Computed values

Cs2FeBO4 in F-43m by r²SCAN+U -> volume 15.1 Å³/atom
ordered Ga0.5Al0.5P in P-4m2, +3.6% (110) biaxial strain by optB88-vdW -> volume 22.1 Å³/atom
tetragonal barium titanium oxide by DFT (PBEsol) -> volume 12.8 Å³/atom; vs expt.: volume = 12.86 Å³/atom (diffraction)
ordered InP0.5As0.5 in C2 by GFN1-xTB (tight binding) -> volume 27.3 Å³/atom
KPrSiS4 in P21 by DFT (r2SCAN) -> volume 26.0 Å³/atom
Th3Pt2Cl2 in P-3m1 by r²SCAN+rVV10 -> volume 27.8 Å³/atom
MgZnO2 in P-6m2 by PBEsol+U -> volume 10.6 Å³/atom
CoSn in P6/mmm by DFT (r2SCAN) -> volume 16.7 Å³/atom
L-SbOF in Pnma by r²SCAN+rVV10 -> volume 18.0 Å³/atom; vs expt.: volume = 16.62 Å³/atom (diffraction)
La3Au4Si4 in P-4m2 by DFT (r2SCAN) -> volume 21.6 Å³/atom
Na2Te in Fm-3m by rev-vdW-DF2 -> volume 31.9 Å³/atom; vs expt.: volume = 32.60 Å³/atom (diffraction)
rock-salt BaSe in Fm-3m, at 8 GPa by PET-OMAD-S (machine-learned potential) -> volume 30.5 Å³/atom; vs expt.: BaSe (Fm-3m) at ambient pressure: volume = 35.94 Å³/atom (diffraction)
zincblende boron monophosphide, pressure: 4 GPa by PET-MAD-S 1.6 (machine-learned potential) -> volume 11.4 Å³/atom; vs expt.: BP (F-43m) at ambient pressure: volume = 11.77 Å³/atom (diffraction)
LuAl2F9 in P-3m1 by DFT (r2SCAN) -> volume 13.9 Å³/atom
Th2AuAl3 in P6/mmm by DFT (r2SCAN) -> volume 23.5 Å³/atom
sodium tetrathiovanadate in P-421c by r²SCAN+rVV10 -> volume 21.4 Å³/atom
LiCaN in P42/mmc by DFT (r2SCAN) -> volume 15.3 Å³/atom
Pb2SbBr in P3m1 by DFT (r2SCAN) -> volume 38.7 Å³/atom
zincblende indium(III) antimonide in F-43m, pressure: 2 GPa by DFT (PBE) -> volume 34.4 Å³/atom; vs expt.: InSb (F-43m) at ambient pressure: volume = 33.98 Å³/atom (diffraction)
Al5Sb3Te2 in P3m1 by r²SCAN+rVV10 -> volume 30.0 Å³/atom
MoGeSi in Fdd2 by DFT (r2SCAN) -> volume 14.2 Å³/atom
L12 scandium trialuminide by DFT (r2SCAN) -> volume 17.1 Å³/atom
ordered Sc0.5Al0.5N in P4/nmm by TPSS -> volume 10.1 Å³/atom
cubic argentous oxide in Pn-3m by r²SCAN+rVV10 -> volume 17.6 Å³/atom; vs expt.: volume = 17.50 Å³/atom (diffraction)
LaPd2BiSb in P4/nmm by DFT (r2SCAN) -> volume 23.9 Å³/atom
Mn5Co2GaC in I4mm by DFT (r2SCAN) -> volume 12.4 Å³/atom
fcc palladium, pressure: 15 GPa by GFN1-xTB (tight binding) -> volume 14.6 Å³/atom; vs expt.: Pd (Fm-3m) at ambient pressure: volume = 14.75 Å³/atom (diffraction)
In4As3N in P-43m by DFT (PBEsol) -> volume 24.5 Å³/atom
AlNbCO in P3m1 by AM05 -> volume 12.4 Å³/atom
LaBr3(ClO2)2 in P-1 by r²SCAN+rVV10 -> volume 21.0 Å³/atom
C11b Zr2Cu by DFT (PBE) -> volume 19.5 Å³/atom; vs expt.: volume = 19.33 Å³/atom (diffraction)
Sr4Co9In13 in P-6m2 by DFT (PBE) -> volume 21.3 Å³/atom